Computed values

| Crystal | Symmetry | Case | Functional | Result | expt. |
|---|---|---|---|---|---|
| CoGaAl$_2$ | #63 | - | DFT (r2SCAN) | elastic constant (C11) 145 GPa; elastic constant (C12) 94.3 GPa; elastic constant (C13) 81.4 GPa; elastic constant (C22) 271 GPa; elastic constant (C23) 82.8 GPa; elastic constant (C33) 186 GPa | - |
| Ti$_5$TaIn$_4$ | #123 | - | DFT (r2SCAN) | mean Bader charge (Ti) 0.88 e; mean Bader charge (Ta) -0.95 e; mean Bader charge (In) -0.87 e | - |
| BiAsSe3 | R3m | - | BLYP+D3(BJ) | volume 25.6 Å³ per atom | - |
| SrZrO$_3$ | #148 | - | DFT (r2SCAN) | electrons per atom (filled shells, Zr 4d) 1.8; band centre from the valence band top (filled shells, Zr 4d) -2.37 eV; electrons per atom (filled shells, O 2p) 5.1; band centre from the valence band top (filled shells, O 2p) -1.39 eV | - |
| SiO$_2$ | #182 | +1.6% [0001] uniaxial strain | PET-OMAD-S (machine-learned potential) | volume 16.0 Å³ per atom | unstrained SiO2 (P3221): volume = 12.57 Å³/atom (diffraction) |
| β-MnB | - | - | r2SCAN+DMFT at 600 K with a fixed double counting, paramagnetic | paramagnet's gap by DMFT 0.0 eV | band gap = 0 eV (a metal, no gap) |
| Sb$_2$Te | #63 | - | PBEsol with spin–orbit coupling | highest phonon energy 18 meV | - |
| C$_{20}$H$_{18}$CdN$_8$O$_{10}$ | #2 | - | r2SCAN+rVV10 | hole mass (at 2° from b) 4.6 m_e; hole mass (at 6° from the normal to the bc plane) 16 m_e; hole mass (at 11° from the normal to the ab plane) 48 m_e | - |
| Ca$_4$SnGeP$_4$ | #8 | - | DFT (r2SCAN) | mean distance from Ge to its 3 nearest neighbours 2.437 Å; mean distance from Sn to its 3 nearest neighbours 2.564 Å | - |
| BaNiSi | #62 | - | DFT (r2SCAN) | states at the Fermi level per eV per atom of its element (Ba 5d) 0.49; states at the Fermi level per eV per atom of its element (Ni 3d) 0.68; states at the Fermi level per eV per atom of its element (Si 3p) 0.61 | - |
| Ir3InB2 | Pmma | - | DFT (r2SCAN) | volume 12.8 Å³ per atom | - |
| NbVSn | #107 | - | DFT (r2SCAN) | field gradient Vzz (Nb) -2.20 ×10²¹ V/m²; field gradient's asymmetry (Nb) 0.00; quadrupole coupling size (Nb) 17.0 MHz; highest NQR line (Nb) 2.84 MHz; field gradient Vzz (V) -1.20 ×10²¹ V/m²; field gradient's asymmetry (V) 0.00 | - |